Simulation summary

Crystal; Space group; System; Functional; V/N [Å³ per atom]; expt.
Hf5TiRh8In2; P2/m; -1.2% biaxial strain in the (100) plane; PET-OMAD-S (machine-learned potential); 16.3; -
copper manganese oxide (Cu2Mn3O8); C2/m; -; r²SCAN+U; 10.1; volume 10.04 Å³/atom (diffraction)
Na6MgCl8; Fm-3m; -; r²SCAN+rVV10; 22.6; -
C6H9CdCl2N3S; P-1; -; r²SCAN+rVV10; 11.8; volume 12.17 Å³/atom (150 K, diffraction)
cesium tin sulfide (CsSnS3); P-1; -; r²SCAN; 32.4; -
intermetallic Ag2CuNi; Cmmm; 1/1 SL; GGA-PBEsol; 13.7; -
strontium palladium fluoride (SrPdF6); Fm-3m; ε_biax = +3% in the (001) plane; PET-MAD-S 1.6 (machine-learned potential); 21.1; -
lanthanum gadolinium tantalum oxide (LaGdTa2O8); P-1; 2/2 SL; GGA-PBEsol; 13.0; -
barium tellurite; P2_1; -; r²SCAN; 23.4; BaTeO3 (P21/m): volume 18.76 Å³/atom (diffraction)
AsNbP2Ta2; Amm2; -; TM; 16.1; -
rubidium sodium iridium hydride (Rb2NaIrH6); Fm-3m; -; r²SCAN; 14.3; -
intermetallic Fe2Pt; P2/m; -; r²SCAN; 13.4; -
Nb4TaCN4; P-6m2; -; PET-OMat-S (machine-learned potential); 11.2; -
K3LaCe2S6; C2/m; -; r²SCAN+rVV10; 28.2; -
barium lead zirconium oxide (BaPb2Zr3O9); C2; -; r²SCAN; 14.8; -
InSbTeZn; R3m; -; r²SCAN+rVV10; 31.7; -
CsNaSb; C2/m; -; r²SCAN+rVV10; 41.0; -
lithium scandate; R-3m; -; PBEsol+U; 12.3; -
tin oxide (Sn4O7); P2/m; -; r²SCAN; 13.4; -
molybdenum vanadium germanide (MoV2Ge); Ama2; -; PET-OMat-S (machine-learned potential); 14.1; -
samarium palladium silicide (SmPdSi); Pnma; -; r²SCAN; 19.6; -
tantalum monoxide; P4/nmm; -; r²SCAN; 11.5; TaO (Fm-3m): volume 10.50 Å³/atom (diffraction)
TlPtF6; R-3; -; r²SCAN; 16.0; -
intermetallic BaMgAg2; R-3m; -; HSE; 29.4; -